First-principles data

Compound	Space group	Functional	Result	experimental value
Ni2 Si2 Y1	I4/mmm	PET-OMAD-S (machine-learned potential)	lowest optical phonon frequency at Γ (imaginary shown as negative) 128.2 1/cm; orientation-averaged linear thermal expansion coefficient αL(300 K) 11.01 ppm/°C; Grüneisen coefficient at a temperature of 300 K 1.795; Cp at 300 K 113.15 J/(mol K); entropy (298.15 K) 134.30 J/(mol K)	-
Ag2 Au1 In1	P4/mmm	r²SCAN	lowest optical phonon frequency at Γ (imaginary shown as negative) 66.24 1/cm; orientation-averaged linear thermal expansion coefficient αL(300 K) 23.06 ppm/°C; Grüneisen coefficient at a temperature of 300 K 3.125; Cp at 300 K 105.28 J/(mol K); entropy (298.15 K) 193.28 J/(mol K)	-
Al2 Ga2 In1 Sb5	Imm2	GGA-PBEsol	lowest optical phonon frequency at Γ (imaginary shown as negative) 39.52 1/cm; orientation-averaged linear thermal expansion coefficient αL(300 K) 4.366 ppm/°C; Grüneisen coefficient at a temperature of 300 K 0.509; Cp at 300 K 235.2 J/(mol K); entropy (298.15 K) 381.0 J/(mol K)	-
Ti3Pd	Pm-3n	PET-OMAD-S (machine-learned potential)	lowest optical phonon frequency at Γ (imaginary shown as negative) 132.4 1/cm; orientation-averaged linear thermal expansion coefficient αL(300 K) 10.67 ppm/°C; Grüneisen coefficient at a temperature of 300 K 1.692; Cp at 300 K 95.52 J/(mol K); entropy (298.15 K) 127.20 J/(mol K)	-
PdSn2	Fm-3m	r²SCAN	lowest optical phonon frequency at Γ (imaginary shown as negative) 127.1 1/cm; orientation-averaged linear thermal expansion coefficient αL(300 K) 13.76 ppm/°C; Grüneisen coefficient at a temperature of 300 K 2.085; Cp at 300 K 75.60 J/(mol K); entropy (298.15 K) 128.91 J/(mol K)	-
Al1 As1 Bi1 Ga1	P3m1	GGA-PBEsol	lowest optical phonon frequency at Γ (imaginary shown as negative) 39.18 1/cm; orientation-averaged linear thermal expansion coefficient αL(300 K) 4.410 ppm/°C; α⊥c(300 K) 4.076 ppm/°C; CTE ∥ c at 300 K 5.080 ppm/°C; Grüneisen coefficient at a temperature of 300 K 0.494; Cp at 300 K 93.48 J/(mol K)	-
LaSi2NbO8	I-4m2	r²SCAN	lowest optical phonon frequency at Γ (imaginary shown as negative) 92.46 1/cm; orientation-averaged linear thermal expansion coefficient αL(300 K) 3.050 ppm/°C; Grüneisen coefficient at a temperature of 300 K 0.704; Cp at 300 K 206.2 J/(mol K); entropy (298.15 K) 192.7 J/(mol K)	-
half-Heusler TaPtGa	-	GGA-PBEsol	lowest optical phonon frequency at Γ (imaginary shown as negative) 174.5 1/cm; orientation-averaged linear thermal expansion coefficient αL(300 K) 5.937 ppm/°C; Grüneisen coefficient at a temperature of 300 K 1.585; Cp at 300 K 71.61 J/(mol K); entropy (298.15 K) 101.19 J/(mol K); birefringence Δn (ne − no) 0.000	-
Ru1 Ta3	Fm-3m	PET-OMAD-S (machine-learned potential)	lowest optical phonon frequency at Γ (imaginary shown as negative) 146.8 1/cm; orientation-averaged linear thermal expansion coefficient αL(300 K) 6.672 ppm/°C; Grüneisen coefficient at a temperature of 300 K 1.832; Cp at 300 K 96.52 J/(mol K); entropy (298.15 K) 139.68 J/(mol K)	-
Au1 Cu1 Sn1	F-43m	PET-OMAD-S (machine-learned potential)	lowest optical phonon frequency at Γ (imaginary shown as negative) 101.3 1/cm; orientation-averaged linear thermal expansion coefficient αL(300 K) 19.52 ppm/°C; Grüneisen coefficient at a temperature of 300 K 2.700; Cp at 300 K 76.02 J/(mol K); entropy (298.15 K) 136.14 J/(mol K)	-
As1 Mg2 P3 Si2	C2	r²SCAN	lowest optical phonon frequency at Γ (imaginary shown as negative) 114.2 1/cm; orientation-averaged linear thermal expansion coefficient αL(300 K) 3.855 ppm/°C; Grüneisen coefficient at a temperature of 300 K 0.535; Cp at 300 K 168.72 J/(mol K); entropy (298.15 K) 185.60 J/(mol K)	-
Ca3STe2	P-3m1	r²SCAN	lowest optical phonon frequency at Γ (imaginary shown as negative) 75.67 1/cm; orientation-averaged linear thermal expansion coefficient αL(300 K) 15.06 ppm/°C; α⊥c(300 K) 15.86 ppm/°C; CTE ∥ c at 300 K 13.45 ppm/°C; Grüneisen coefficient at a temperature of 300 K 1.516; Cp at 300 K 145.98 J/(mol K)	-
ordered Sc0.8Al0.2N	I4/m	GGA-PBEsol	lowest optical phonon frequency at Γ (imaginary shown as negative) 103.9 1/cm; orientation-averaged linear thermal expansion coefficient αL(300 K) 9.768 ppm/°C; α⊥c(300 K) 6.311 ppm/°C; CTE ∥ c at 300 K 16.68 ppm/°C; Grüneisen coefficient at a temperature of 300 K 2.192; Cp at 300 K 38.18 J/(mol K)	-
scandium monoselenide (ScSe)	P-6m2	r²SCAN	lowest optical phonon frequency at Γ (imaginary shown as negative) 222.7 1/cm; orientation-averaged linear thermal expansion coefficient αL(300 K) 12.95 ppm/°C; α⊥c(300 K) 13.90 ppm/°C; CTE ∥ c at 300 K 11.06 ppm/°C; Grüneisen coefficient at a temperature of 300 K 1.704; Cp at 300 K 49.72 J/(mol K)	-
Al1 Cu2 Pd1	P4/mmm	PET-OMAD-S (machine-learned potential)	lowest optical phonon frequency at Γ (imaginary shown as negative) 140.4 1/cm; orientation-averaged linear thermal expansion coefficient αL(300 K) 12.17 ppm/°C; Grüneisen coefficient at a temperature of 300 K 1.834; Cp at 300 K 95.20 J/(mol K); entropy (298.15 K) 127.28 J/(mol K)	-
Cu1 Mo1 Ti2	Fm-3m	GGA-PBEsol	lowest optical phonon frequency at Γ (imaginary shown as negative) 183.5 1/cm; orientation-averaged linear thermal expansion coefficient αL(300 K) 8.329 ppm/°C; Grüneisen coefficient at a temperature of 300 K 1.559; Cp at 300 K 95.96 J/(mol K); entropy (298.15 K) 119.24 J/(mol K)	-
NbRuAs	F-43m	r²SCAN	lowest optical phonon frequency at Γ (imaginary shown as negative) 200.9 1/cm; orientation-averaged linear thermal expansion coefficient αL(300 K) 5.871 ppm/°C; Grüneisen coefficient at a temperature of 300 K 1.595; Cp at 300 K 69.69 J/(mol K); entropy (298.15 K) 85.11 J/(mol K)	-
As1 In4 P2 Sb1	P-42m	PET-OMAD-S (machine-learned potential)	lowest optical phonon frequency at Γ (imaginary shown as negative) 48.02 1/cm; orientation-averaged linear thermal expansion coefficient αL(300 K) 5.455 ppm/°C; Grüneisen coefficient at a temperature of 300 K 0.644; Cp at 300 K 187.84 J/(mol K); entropy (298.15 K) 299.76 J/(mol K)	-
4H-copper (Cu)	-	r²SCAN	lowest optical phonon frequency at Γ (imaginary shown as negative) 77.48 1/cm; orientation-averaged linear thermal expansion coefficient αL(300 K) 14.41 ppm/°C; Grüneisen coefficient at a temperature of 300 K 2.035; Cp at 300 K 24.32 J/(mol K); entropy (298.15 K) 31.90 J/(mol K)	Cu (Fm-3m): Grüneisen parameter = 1.9 (298 K, thermal expansion), heat capacity = 5.82 cal/(mol K), standard entropy = 33.15 J/(mol K) (298.15 K); Cu (cubic, Fm-3m): linear thermal expansion coefficient = 17 10⁻⁶/K (298 K)
TiTaNbAl	F-43m	GGA-PBEsol	lowest optical phonon frequency at Γ (imaginary shown as negative) 138.3 1/cm; orientation-averaged linear thermal expansion coefficient αL(300 K) 7.004 ppm/°C; Grüneisen coefficient at a temperature of 300 K 1.449; Cp at 300 K 95.48 J/(mol K); entropy (298.15 K) 126.40 J/(mol K)	-
chalcopyrite BeSiP2	-	GGA-PBEsol	lowest optical phonon frequency at Γ (imaginary shown as negative) 177.9 1/cm; orientation-averaged linear thermal expansion coefficient αL(300 K) 3.550 ppm/°C; Grüneisen coefficient at a temperature of 300 K 0.554; Cp at 300 K 75.00 J/(mol K); entropy (298.15 K) 67.48 J/(mol K)	-
Ga1 In2 N6 Sc3	P2/m	PET-OMAD-S (machine-learned potential)	lowest optical phonon frequency at Γ (imaginary shown as negative) 102.9 1/cm; orientation-averaged linear thermal expansion coefficient αL(300 K) 9.942 ppm/°C; Grüneisen coefficient at a temperature of 300 K 1.937; Cp at 300 K 246.7 J/(mol K); entropy (298.15 K) 245.8 J/(mol K)	-
cinnabar (mercury sulfide) (HgS)	-	r²SCAN	lowest optical phonon frequency at Γ (imaginary shown as negative) 35.79 1/cm; orientation-averaged linear thermal expansion coefficient αL(300 K) 23.05 ppm/°C; α⊥c(300 K) 22.80 ppm/°C; CTE ∥ c at 300 K 23.54 ppm/°C; Grüneisen coefficient at a temperature of 300 K 0.779; Cp at 300 K 47.32 J/(mol K)	linear thermal expansion coefficient = 18.1 10⁻⁶/K (trigonal, in the basal plane, 293 to 473 K), linear thermal expansion coefficient = 18.8 10⁻⁶/K (cinnabar (α), along c, 293 to 473 K), heat capacity = 48.8 J/(mol K) (α (cinnabar), 298 K)
Si7Ge	I-42m	GGA-PBEsol	lowest optical phonon frequency at Γ (imaginary shown as negative) 121.2 1/cm; orientation-averaged linear thermal expansion coefficient αL(300 K) 2.333 ppm/°C; Grüneisen coefficient at a temperature of 300 K 0.382; Cp at 300 K 163.04 J/(mol K); entropy (298.15 K) 170.32 J/(mol K)	-
MgGeN2	P3m1	PET-OMAD-S (machine-learned potential)	lowest optical phonon frequency at Γ (imaginary shown as negative) 121.7 1/cm; orientation-averaged linear thermal expansion coefficient αL(300 K) 5.687 ppm/°C; α⊥c(300 K) 5.897 ppm/°C; CTE ∥ c at 300 K 5.269 ppm/°C; Grüneisen coefficient at a temperature of 300 K 0.946; Cp at 300 K 71.12 J/(mol K)	-
Cr2 Ti1 W1	Fm-3m	GGA-PBEsol	lowest optical phonon frequency at Γ (imaginary shown as negative) 222.2 1/cm; orientation-averaged linear thermal expansion coefficient αL(300 K) 6.415 ppm/°C; Grüneisen coefficient at a temperature of 300 K 1.594; Cp at 300 K 93.84 J/(mol K); entropy (298.15 K) 106.24 J/(mol K)	-
C1 In1 N1 Si1	P3m1	PET-OMAD-S (machine-learned potential)	lowest optical phonon frequency at Γ (imaginary shown as negative) 163.5 1/cm; orientation-averaged linear thermal expansion coefficient αL(300 K) 3.263 ppm/°C; α⊥c(300 K) 2.574 ppm/°C; CTE ∥ c at 300 K 4.640 ppm/°C; Grüneisen coefficient at a temperature of 300 K 0.742; Cp at 300 K 67.36 J/(mol K)	-
Al2 B4 N5 Sb1	R3	r²SCAN	lowest optical phonon frequency at Γ (imaginary shown as negative) 190.6 1/cm; orientation-averaged linear thermal expansion coefficient αL(300 K) 4.831 ppm/°C; Grüneisen coefficient at a temperature of 300 K 1.006; Cp at 300 K 171.1 J/(mol K); entropy (298.15 K) 119.03 J/(mol K)	-
titanium nitride (TiN)	P63/mmc	r²SCAN	lowest optical phonon frequency at Γ (imaginary shown as negative) 274.1 1/cm; orientation-averaged linear thermal expansion coefficient αL(300 K) 4.963 ppm/°C; α⊥c(300 K) 5.000 ppm/°C; CTE ∥ c at 300 K 4.890 ppm/°C; Grüneisen coefficient at a temperature of 300 K 1.280; Cp at 300 K 37.36 J/(mol K)	TiN (Fm-3m): linear thermal expansion coefficient = 9.4 10⁻⁶/K (mean), heat capacity = 37.1 J/(mol K) (298 K); TiN (rocksalt, Fm-3m): linear thermal expansion coefficient = 9 10⁻⁶/K; TiN (δ, Fm-3m): linear thermal expansion coefficient = 9.35 10⁻⁶/K (293 to 1273 K)
O8 Pb2 Si1 Sn1	C2/m	GGA-PBEsol	lowest optical phonon frequency at Γ (imaginary shown as negative) 65.01 1/cm; orientation-averaged linear thermal expansion coefficient αL(300 K) 6.002 ppm/°C; Grüneisen coefficient at a temperature of 300 K 1.097; Cp at 300 K 229.3 J/(mol K); entropy (298.15 K) 235.7 J/(mol K)	-
Ag1 Mg2 Pt1	Fm-3m	GGA-PBEsol	lowest optical phonon frequency at Γ (imaginary shown as negative) 90.00 1/cm; orientation-averaged linear thermal expansion coefficient αL(300 K) 16.33 ppm/°C; Grüneisen coefficient at a temperature of 300 K 2.079; Cp at 300 K 97.04 J/(mol K); entropy (298.15 K) 144.56 J/(mol K)	-
TaNbMo2	P4/mmm	GGA-PBEsol	lowest optical phonon frequency at Γ (imaginary shown as negative) 119.9 1/cm; orientation-averaged linear thermal expansion coefficient αL(300 K) 5.497 ppm/°C; α⊥c(300 K) 5.601 ppm/°C; CTE ∥ c at 300 K 5.288 ppm/°C; Grüneisen coefficient at a temperature of 300 K 1.653; Cp at 300 K 95.80 J/(mol K)	-